Calculated properties

hexagonal sodium calcium lutetium hydride NaCaLuH₆ (space group P-6) (under 5 GPa) was studied in r2SCAN, where its V/N equals 9.9 Å³ per atom. PtAu3 (space group R-3m) was studied in r2SCAN, where its V/N equals 16.9 Å³ per atom. A random alloy of W₁₋ₓFeₓ (x = 0.25) (space group Im-3m) was studied in r2SCAN, where its V/N equals 15.0 Å³ per atom. monoclinic silver selenide AgSe (space group C2/m) was studied in HISS (remark: doubtful: it relaxed to a cell whose proportions differ from the given one's by over 8%), where its V/N equals 23.3 Å³ per atom. trigonal tin scandium sulfide SnSc₄S₇ (space group P-3m1) was studied in vdW-DF2, where its V/N equals 23.7 Å³ per atom. Within rVV10, monoclinic C₁₅H₇Cl₂N₄O₂ (space group P2₁/c) (under 2 GPa) is found to have a V/N of 10.4 Å³ per atom. As measured, C15H7Cl2N4O2 (P21/c) at ambient pressure has a volume of 11.85 Å³/atom (293 K, diffraction). trigonal ordered W₀.₂₅Mo₀.₇₅N (space group P3m1) was studied in PET-OMat-S (machine-learned potential), where its V/N equals 11.8 Å³ per atom. Within r2SCAN, trigonal titanium vanadium indium carbide Ti₃VIn₂C₂ (space group P3m1) is found to have a V/N of 14.6 Å³ per atom. Within LDA, TiAl3-type TaPd₃ is found to have a V/N of 14.6 Å³ per atom. Experimentally, it has a volume of 15.01 Å³/atom (diffraction). ReB3 (space group R-3m) was studied in HISS+SOC, where its V/N equals 8.9 Å³ per atom. monoclinic cadmium mercury zinc telluride CdHgZn₂Te₄ (space group Pm) was studied in r2SCAN, where its V/N equals 31.9 Å³ per atom. Within HSEsol, orthorhombic lead zinc tin telluride PbZnSnTe₃ (space group Imm2) is found to have a V/N of 29.0 Å³ per atom. monoclinic Al2 In4 N1 Sb5 (space group Pm) was studied in MACE-MPA-0 (machine-learned potential), where its V/N equals 29.9 Å³ per atom. Au2AgSn (space group Pmmn) was studied in r2SCAN, where its V/N equals 19.0 Å³ per atom. Within BLYP, tetragonal CsAuBr3 perovskite (space group I4/mmm) is found to have a V/N of 41.9 Å³ per atom. monoclinic Br2 Po1 Pt1 (space group P2₁/m) was studied in r2SCAN+rVV10, where its V/N equals 26.8 Å³ per atom.